Computed values

ZrRhPdAu in Pmmm, -1.6% [010] uniaxial strain by PET-MAD-S 1.6 (machine-learned potential) (remark: without LO-TO splitting) → top zone-centre optical mode 187 cm^-1
cubic perovskite KMnF3 in Pm-3m by r²SCAN+U (remark: without LO-TO splitting) → top zone-centre optical mode 418 cm^-1
Sc2AuCu in Fm-3m by DFT-PBEsol (remark: without LO-TO splitting) → top zone-centre optical mode 231 cm^-1
SnSeS4 in P2/m by r²SCAN+rVV10 (remark: without LO-TO splitting) → top zone-centre optical mode 352 cm^-1
ordered In0.5Ga0.5N in I-42d by DFT-r2SCAN (remark: without LO-TO splitting) → top zone-centre optical mode 649 cm^-1
Ca2NbO3N in Cmc2_1 by DFT-r2SCAN (remark: without LO-TO splitting) → top zone-centre optical mode 927 cm^-1
In3GaO6 in Cmc21 by DFT-r2SCAN (remark: without LO-TO splitting) → top zone-centre optical mode 691 cm^-1
ScAu5 in F-43m by DFT-PBEsol (remark: without LO-TO splitting) → top zone-centre optical mode 254 cm^-1
r-BN in R3m, +1.5% uniaxial strain along [11-20] by rev-vdW-DF2 (remark: without LO-TO splitting) → top zone-centre optical mode 1322 cm^-1; vs measured: unstrained BN (rhombohedral, ABC stacking, R3m): highest zone-centre phonon = 1366 cm⁻¹ (powder, Raman spectroscopy)
Al2SSe2 in Cc, +2% biaxial strain in (010), no Poisson relaxation by DFT-PBEsol (remark: without LO-TO splitting) → top zone-centre optical mode 476 cm^-1
Ti3AlC in Pm-3m, +2.25% [110] uniaxial strain by DFT-r2SCAN (remark: without LO-TO splitting) → top zone-centre optical mode 700 cm^-1
Zr3Ti2Ga3 in P63/mcm by DFT-r2SCAN (remark: without LO-TO splitting) → top zone-centre optical mode 264 cm^-1
Cr3Sn in Pm-3n by DFT-PBEsol (remark: without LO-TO splitting) → top zone-centre optical mode 300 cm^-1
TaCo2Al in Fm-3m, -2.25% (001) biaxial strain by DFT (LDA) (remark: doubtful; without LO-TO splitting) → top zone-centre optical mode 344 cm^-1
Ru2Al3 in I4/mmm, +2% strain along [100], no Poisson relaxation by DFT-PBEsol (remark: without LO-TO splitting) → top zone-centre optical mode 407 cm^-1
Ga2Al2N3P in Cmm2 by DFT-PBEsol (remark: without LO-TO splitting) → top zone-centre optical mode 597 cm^-1
Ni4Cu5 in I4/mmm by MACE-MPA-0 (machine-learned potential) (remark: without LO-TO splitting) → top zone-centre optical mode 239 cm^-1
Mg2SnVO6 in P1 by r²SCAN+U (remark: without LO-TO splitting) → top zone-centre optical mode 735 cm^-1
CsAgC2 in P4/mmm by DFT-r2SCAN (remark: without LO-TO splitting) → top zone-centre optical mode 2011 cm^-1; vs measured: CsAgC2 (P42/mmc): highest zone-centre phonon = 1965 cm⁻¹ (powder, Raman)
half-Heusler ScPdBi by DFT-r2SCAN (remark: without LO-TO splitting) → top zone-centre optical mode 192 cm^-1
SrCaSn2Te4 in P2/m by r²SCAN+rVV10 (remark: without LO-TO splitting) → top zone-centre optical mode 170 cm^-1
Sr2ScZrO6 in P21/c by MACE-MPA-0 (machine-learned potential) (remark: without LO-TO splitting) → top zone-centre optical mode 673 cm^-1
CaZnSe2 in R-3m by HISS (remark: without LO-TO splitting) → top zone-centre optical mode 231 cm^-1
PdNiGe in P4/nmm, +1.5% uniaxial strain along [110], other dimensions held by DFT-PBEsol (remark: without LO-TO splitting) → top zone-centre optical mode 294 cm^-1
C2H8B2F6LiNO in Cmcm by r²SCAN+rVV10 (remark: without LO-TO splitting) → top zone-centre optical mode 3712 cm^-1
Cs2Na12S7 in P-3 by DFT-r2SCAN (remark: has imaginary modes; without LO-TO splitting) → top zone-centre optical mode 286 cm^-1
MgMoS4 in P2/c by PET-OMAD-S (machine-learned potential) (remark: without LO-TO splitting) → top zone-centre optical mode 424 cm^-1
diamond-cubic Ge in Fd-3m by DFT (LDA) (remark: without LO-TO splitting) → top zone-centre optical mode 291 cm^-1; vs measured: highest zone-centre phonon = 301 cm⁻¹ (diamond type, Raman scattering)
ordered RuGe0.4Si0.6 in P2/m by MACE-MPA-0 (machine-learned potential) (remark: without LO-TO splitting) → top zone-centre optical mode 342 cm^-1
Ca2CdSe2F2 in P-4m2 by DFT-PBEsol (remark: without LO-TO splitting) → top zone-centre optical mode 327 cm^-1
Sr2Ag(AsO4)2 in C2/m by DFT-r2SCAN (remark: without LO-TO splitting) → top zone-centre optical mode 887 cm^-1
Ba6O5F in C2/m by DFT-r2SCAN (remark: without LO-TO splitting) → top zone-centre optical mode 332 cm^-1